First-principles data

r²SCAN predicts that MgLiGe [F-43m] has a V/N of 21 Å^3/atom.
GW (G0W0 from PBE) predicts that B2AsSb [P-4m2] has a theoretical E_gap of 1.3 eV.
GGA-PBEsol gives antifluorite lithium sulphide (under 10 GPa pressure) (remark: without LO-TO splitting) a highest phonon wavenumber at q = 0 (without LO–TO splitting) of 475 cm-1. In experiments on Li2S (Fm-3m) at ambient pressure, the highest zone-centre phonon is 373 cm⁻¹ (powder, Raman spectroscopy).
GGA-PBE gives V2P (divanadium phosphide) [Pnma] a density ρ of 5.78 g/cm^3, a decomposition energy (negative if stable) of -1 meV/atom, a cohesive energy per atom of 5.55 eV atom⁻¹ and a N(EF) of 0.76 per eV per atom.
GGA-PBEsol gives Ca3Sr [Pm-3m] a K0 of 16 GPa.
PBE+D3(BJ) predicts that a 2D sheet of Ge2P2Te [P-3m1] (1 ML) has a cleaving energy of 0.7 J m⁻².
r²SCAN gives Nb2Zr3Si3B [P63/mcm] a total magnetic moment per atom of 0.0 μB per atom.
r2SCAN+U gives La4Cr2O4I9 [C2/m] a theoretical min. direct gap of 0.50 eV.
r2SCAN+D4 predicts that Nb2O2IBr3 [P1] has a theoretical Kane energy EP of the lowest direct interband transition of 0.00 eV.
PW91 predicts that TiHfLa2O7 [Imma] (remark: doubtful) has an electron band mass of 1.56 m_e.
r²SCAN predicts that Co15Y2Li2 [R-3m] has a theoretical E_gap of 0.0 eV.
r²SCAN predicts that YAuIn [F-43m] has a K0 of 82 GPa.